First-principles data

At the r2SCAN level, CoNiSi2 (space group P21/m, monoclinic) (superlattice with a 1 + 1 repeat) shows a volume of 11.7 Å³/atom. According to BEEF-vdW, SrPd4O8 (space group R-3m) (-1.5% biaxial strain in the (0001) plane) has a volume of 15.5 Å³/atom. At the r2SCAN level, CaAgSn2 (space group P4/mmm, tetragonal) shows a volume of 24.1 Å³/atom. At the r2SCAN level, Hf2AgNi3Al2 (space group P-4m2) shows a volume of 14.8 Å³/atom. According to MACE-MPA-0 (machine-learned potential), CaCuFeP2 (space group I-4m2, tetragonal) (remark: not the ground state) has a volume of 15.3 Å³/atom. According to SevenNet-0 (machine-learned potential), hexagonal WC (space group P-6m2) (+2.4% uniaxial strain along [0001]) has a volume of 10.7 Å³/atom. When unstrained WC (P-6m2) is measured, the volume is 10.38 Å³/atom (diffraction). At the r2SCAN+rVV10 level, ordered Ga0.5Al0.5N (space group Pna21, orthorhombic) shows a volume of 10.8 Å³/atom. According to HSE06, AgIn6Sn (space group P4/mmm, tetragonal) has a volume of 25.3 Å³/atom. According to r2SCAN, Sr2Au9Bi (space group R-3m) has a volume of 21.7 Å³/atom. At the r2SCAN+rVV10 level, InGaS2 (space group Pnma) shows a volume of 23.4 Å³/atom. According to r2SCAN+rVV10, Ba2Pd3Bi5 (space group Ibam) has a volume of 28.1 Å³/atom. At the LDA level, RbTlIn2Cl4 (space group P2/m, monoclinic) shows a volume of 30.5 Å³/atom. At the MACE-MPA-0 (machine-learned potential) level, Na2GaBO4 (space group I-4, tetragonal) shows a volume of 11.1 Å³/atom. At the MACE-MPA-0 (machine-learned potential) level, Mg2Cd2Hg2TeS5 (space group C2, monoclinic) (uniaxial strain ε = -3% along [010]) shows a volume of 27.1 Å³/atom. According to PET-OMat-S+D3(BJ) (machine-learned potential), Li6TaBiO8 (space group Fmm2) (-3% uniaxial strain along [010]) has a volume of 9.5 Å³/atom. At the r2SCAN+rVV10 level, Na3CuSe2 (space group R-3c, rhombohedral) shows a volume of 24.4 Å³/atom. At the LDA level, HfAuZn2 (space group F-43m, cubic) shows a volume of 15.9 Å³/atom. According to r2SCAN+D3, SrO2 (strontium peroxide) (space group I4/mmm, tetragonal) has a volume of 13.8 Å³/atom. Experimentally, SrO2 (I4/mmm) has a volume of 13.76 Å³/atom (diffraction). At the r2SCAN level, Ti20Ga9Sn6 (space group P63/mcm) shows a volume of 17.2 Å³/atom. At the r2SCAN level, Pb6HgSe7 (space group I4/mmm, tetragonal) shows a volume of 28.8 Å³/atom. According to PET-OMat-S (machine-learned potential), NaAg2BiBr4Cl2 (space group P1, triclinic) has a volume of 30.3 Å³/atom. According to r2SCAN, SrAu4 (space group C2/m, monoclinic) has a volume of 22.2 Å³/atom. According to r2SCAN+D3, Na3Li(SO4)2·6H2O (space group R3c, rhombohedral) has a volume of 9.3 Å³/atom. According to PBEsol, Au2In2Bi (space group Cmc21) has a volume of 23.0 Å³/atom.